DFT-r2SCAN gives the barium indium osmium oxide Ba<sub>2</sub>InOsO<sub>6</sub> [Fm-3m, cubic] a magnetic moment of 0.0 μB/atom.

SCAN predicts that URu2Si2 [I4/mmm] has a spin moment per U atom of 2.21 Bohr magnetons. Measurements on URu2Si2 (I4/mmm) find an ordered moment of 0.03 μB (for U, approximate saturation moment).

DFT-r2SCAN predicts that intermetallic Sr<sub>5</sub>In [Cmmm, orthorhombic] has a ρλ along the worst axis of 78.0 ×10⁻¹⁶ Ω m².

DFT-r2SCAN gives C54-TiSi<sub>2</sub>(010)/Si(001) interface with Y substituted for Ti (sheet concentration of 1.35×10¹⁴ atoms/cm²) (remark: an idealized interface; this method failed its lab check) a barrier height for electrons (Φ<sub>B</sub>,n) of 0.23 eV and a SBH for holes of 0.55 eV.

DFT-PBEsol gives intermetallic LaAl<sub>4</sub> [Immm, orthorhombic] a DOS near E<sub>F</sub> (about ±0.4 eV) of 0.493 states/eV per atom.

r²SCAN+rVV10 predicts that As<sub>3</sub>Se<sub>4</sub> [C2/m, monoclinic] has an ε<sub>2</sub>^inter(0.5 eV) of 15, an ε<sub>2</sub>^inter(0.75 eV) of 45, an ε<sub>2</sub>^inter(1 eV) of 55, an ε<sub>2</sub>^inter(1.25 eV) of 37, an ε<sub>2</sub>^inter(1.5 eV) of 34 and an ε<sub>2</sub>^inter(2 eV) of 34.

G₀W₀@HSE06 with spin-orbit coupling predicts that intermetallic SrPbSn [P2/m, monoclinic] (start: HSE06) has an energy margin of the topological classification (G0W0) of 0.79 eV, a signed inversion gap at the G0W0 level (negative when bands are inverted) of -1.51 eV and a lasting inversion energy from one-shot GW of -0.79 eV.

r²SCAN+rVV10 gives stannic selenide [Fd-3m, cubic] a minimum Sn–Se interatomic distance of 2.71 angstrom.

r²SCAN+rVV10 gives YMnInTe3 [P21/m] an electron effective mass along a direction 8° from [101] of 0.74 m_e, an electron effective mass along a direction 13° from [10−1] of 1.5 m_e and a m<sub>e</sub>* along b of 1.9 m_e.

PBE0 predicts that the Sc–Mg complex (ScHf–MgHf) in o-hafnium(IV) oxide [Pca2<sub>1</sub>, orthorhombic] (remark: the host may rearrange around Mg_Hf(+1)) has a binding energy E<sub>b</sub> for Mg<sub>Hf</sub><sup>•</sup> + Sc<sub>Hf</sub>′ -> (Mg<sub>Hf</sub>-Sc<sub>Hf</sub>)<sup>×</sup> (positive if bound) of 0.94 eV.

DFT-r2SCAN predicts that the zinc indium sulfide Zn<sub>5</sub>In<sub>2</sub>S<sub>8</sub> [I-4m2, tetragonal] has an average phonon frequency of the Zn atoms of 145 cm⁻¹, an average phonon frequency of the In atoms of 128 cm⁻¹ and an average phonon frequency of the S atoms of 262 cm⁻¹.

DFT-r2SCAN gives the lanthanum magnesium tantalum nitride LaMg<sub>2</sub>TaN<sub>4</sub> [Pmn2<sub>1</sub>, orthorhombic] an electron polaron coupling constant α of 1.21, a polaronic binding energy of a conduction electron of 80 meV, an electron polaron mass of 0.70 m_e, a hole Fröhlich parameter α<sub>h</sub> of 2.49, an E<sub>b</sub> (hole polaron) of 166 meV and a m* (hole polaron) of 3.5 m_e.

r²SCAN with HSE06 band edges gives an O-site vacancy (VO) in barium strontium oxide Ba<sub>3</sub>Sr<sub>4</sub>O<sub>7</sub> [Immm, orthorhombic] (4j position, fractional coordinates 0.5, 0, 0.07, at the defect's most favourable allowed chemical potentials) (remark: further charges may be stable) a ΔH<sub>f</sub> (E<sub>F</sub> = E<sub>VBM</sub> + E<sub>g</sub>/2) of -1.00 eV.

PBEsol+DMFT predicts that the nickel cobalt germanide NiCo<sub>4</sub>Ge<sub>2</sub> [R-3m, rhombohedral] (-0.75% equibiaxial strain in (0001)) has a maximum dynamically screened moment of a d shell in the paramagnetic state of 0.310 Bohr magnetons, a largest instantaneous d-shell magnetic moment of 1.419 Bohr magnetons and a m*/m<sub>band</sub> of 1.658.

AM05 gives Mo at the Ru position (MoRu) in orthorhombic ruthenium diboride (1 of 8 replaced) (remark: doubtful: the average over energy may be far from the value at the Fermi level itself, and can even change the other way) a DOS near E<sub>F</sub> (about ±0.4 eV) of 0.203 states/eV per atom.

r²SCAN+rVV10 with HSE06 band edges predicts that a Si-site vacancy (VSi) in CsSmSiS<sub>4</sub> [P2<sub>1</sub>2<sub>1</sub>2<sub>1</sub>, orthorhombic] has an emission FWHM at 300 K for hole capture in charge state -2 of 0.42 eV.

DFT-r2SCAN predicts that intermetallic TaNbV<sub>3</sub> [Cm, monoclinic] (under 9 GPa pressure) has a largest Nb–ligand distance in the first coordination shell of 3.198 angstrom and a volumetric strain of -4.362 %.

r²SCAN+D3(BJ) gives beta-GaSe [P63/mmc] a calculated smallest direct gap of 1.442 eV. Experiment gives it a smallest direct gap of 1.97 eV (powder, diffuse reflectance).

PBE0 gives the cesium selenide CsSe<sub>3</sub> [P-1, triclinic] (+1.6% strain applied along the [001] axis) a calculated smallest direct gap of 2.535 eV.

DFT-r2SCAN gives the strontium gold germanide SrAu<sub>3</sub>Ge [P4/nmm, tetragonal] a modulus of the germanium nuclear quadrupole coupling e²Qq/h of 16.0 MHz and a max. NQR freq. (Ge) of 2.66 MHz.

DFT-r2SCAN predicts that ErCu4Cd [F-43m] (remark: metallic, and in good metals electrons carry most of the heat) has a K/G of 2.11, a longitudinal sound velocity of 4.42 km s⁻¹, a shear sound velocity of 2.38 km s⁻¹, an average sound speed v<sub>avg</sub> of 2.66 km s⁻¹, a Debye temperature of 321 K and a κ<sub>L</sub>,min of 0.84 W/m·K.

r²SCAN+U+rVV10 gives the barium vanadium iodide Ba<sub>2</sub>VI<sub>6</sub> [P2<sub>1</sub>/c, monoclinic] a modulus of the vanadium nuclear quadrupole coupling e²Qq/h of 1.59 MHz and a max. NQR freq. (V) of 0.306 MHz.

r²SCAN+rVV10 predicts that the barium bismuth antimonide Ba<sub>5</sub>Bi<sub>5</sub>Sb<sub>2</sub> [C2/m, monoclinic] has a ρλ along the worst axis of 391 ×10⁻¹⁶ Ω m².

DFT-r2SCAN gives the (10-10) face of barium yttrium sulfide BaY<sub>2</sub>S<sub>3</sub> [P-3m1, trigonal] (S (out of YS) termination above Y (out of YS) and BaS) an E<sub>surf</sub> of 0.9 J m⁻².

DFT (LDA) predicts that GaAl5N5Sb [R3] has a directionally averaged hole effective mass (harmonic mean) of 0.883 m_e.

DFT-r2SCAN predicts that interstitial As diffusion in 4H-carborundum (1+ charge state, unpaired electrons: 2) (remark: If the spin changes on the way, to 0 unpaired electrons, the barrier in HSE06 could be as low as 3.06 eV) has an E<sub>mig</sub> within the (0 0 1) plane of 3.22 eV.

DFT-r2SCAN gives intermetallic Y<sub>2</sub>RuIr<sub>3</sub>Ga<sub>4</sub> [P-4m2, tetragonal] a C<sub>11</sub> of 198 GPa, a C<sub>12</sub> of 97.2 GPa, a C<sub>13</sub> of 133 GPa, a C<sub>33</sub> of 192 GPa, a C<sub>44</sub> of 13.9 GPa and a C<sub>66</sub> of 32.1 GPa.

DFT-r2SCAN gives intermetallic SrCa<sub>15</sub> (114) [P4/mmm, tetragonal] (SrCa<sub>15</sub> termination above SrCa<sub>15</sub>) a Ca surface-atom displacement along the outward normal, referenced to the slab center of -0.08 angstrom and a Sr surface-atom displacement along the outward normal, referenced to the slab center of 0.13 angstrom.

r²SCAN+U predicts that Ba<sub>3</sub>MnSb<sub>2</sub>O<sub>9</sub> [P-3m1, trigonal] (for T = 600 K) has a frequency at 50% cumulative lattice thermal conductivity for 100 nm grains of 73 cm⁻¹ and a frequency at 90% cumulative lattice thermal conductivity for 100 nm grains of 321 cm⁻¹.

r²SCAN+U predicts that the scandium titanium vanadium oxide Sc<sub>2</sub>TiVO<sub>6</sub> [R3, rhombohedral] (remark: without LO-TO splitting) has a top zone-centre optical mode of 640 cm⁻¹.

DFT-r2SCAN predicts that Nb3Mn5Co3Zn [P3m1] (remark: doubtful) has a ΔH<sub>f</sub> of 0.0 eV per atom.

DFT-r2SCAN predicts that the silver scandium titanium sulfide Ag<sub>2</sub>Sc<sub>2</sub>TiS<sub>6</sub> [P-31m, trigonal] (for T = 300 K) has a median mean free path of heat-carrying phonons of 1.8 nm, a median v<sub>g</sub> of heat-carrying phonons of 2.4 km s⁻¹ and a median lifetime of heat-carrying phonons of 0.70 ps.